{"formula": "NaAgTa2O6", "sg": "R3", "case": "gap: HSE06, wavelength: 1310, thickness: 500", "xc": "r2SCAN with independent particles and HSE06's gap, at 1310 nm", "real part of the refractive index at 1310 nm (provided the direct gap exceeds the photon energy)": 2.18, "birefringence at 1310 nm (if below the direct band gap)": 0.012}
{"formula": "Sr3SnRuO7", "sg": "I4mm", "xc": "r2SCAN", "atomic volume [Å³ per atom]": 13.7}
{"formula": "PaUTi", "sg": "P-6m2", "xc": "r2SCAN", "crystallographic density Dx [g/cc]": 14.34, "E_hull (compound itself excluded from the hull) [meV per atom]": 31, "E_coh [eV/atom]": 5.53, "total density of states (TDOS) at EF [per eV per atom]": 0.67}
{"formula": "ReO3", "sg": "P4_2/mnm", "xc": "PBE", "ΔHf [eV/atom]": -1.47, "experiment": "ReO3 (Pm-3m): formation enthalpy = -605 kJ/mol"}
{"formula": "K2Na3LiSb2", "sg": "R3m", "xc": "r2SCAN", "ΔHf [eV/atom]": -0.59}
{"formula": "Li2RuO3", "sg": "C2/m", "xc": "PBEsol+DMFT at 600 K, paramagnetic", "DMFT mass renormalization": 1.9, "electronic specific heat coefficient γ per formula unit from dynamical mean-field theory [mJ/(mol K²)]": 36.3, "largest equal-time local moment along one axis in DMFT [μB]": 1.62, "largest screened local moment along one axis from paramagnetic DMFT [μB]": 0.7, "Eg (DMFT, paramagnetic) [eV]": 0.0, "experiment": "Li2RuO3 (monoclinic dimerized honeycomb (valence bond crystal), P21/m): band gap = 0.11 eV (single crystal, 300 K, infrared reflectance with Tauc-Lorentz fit)"}
{"formula": "TiWMoReS8", "sg": "Pmm2", "xc": "revPBE", "remark": "doubtful: it includes the strain energy of another functional's geometry", "formation energy referenced to the Pmm2 phases of W2MoReS8 and Ti2MoReS8 [meV per atom]": -61.38}
{"formula": "ThCr2Si2-type SrRh2As2", "xc": "r2SCAN", "crystallographic density Dx [g/cc]": 7.39, "E_hull (compound itself excluded from the hull) [meV per atom]": -25, "E_coh [eV/atom]": 4.57, "total density of states (TDOS) at EF [per eV per atom]": 0.63}
{"formula": "alpha-Hg2MoO4", "xc": "r2SCAN+rVV10", "ΔHf [eV/atom]": -1.39}
{"formula": "LuPt3B2", "sg": "P6/mmm", "xc": "r2SCAN", "atomic volume [Å³ per atom]": 13.9}
{"formula": "TiWRhCu", "sg": "P4mm", "xc": "r2SCAN+SOC", "atomic volume [Å³ per atom]": 14.3}
{"formula": "wurtzite CdSe", "sg": "P63mc", "case": "I substituting for Se, 25% I", "xc": "HSE06", "computed maximum gap around the Fermi energy [eV]": 0.767, "computed HOMO-LUMO gap [eV]": 0.000, "experiment": "undoped CdSe (P63mc): band gap = 1.8 eV (295 K)"}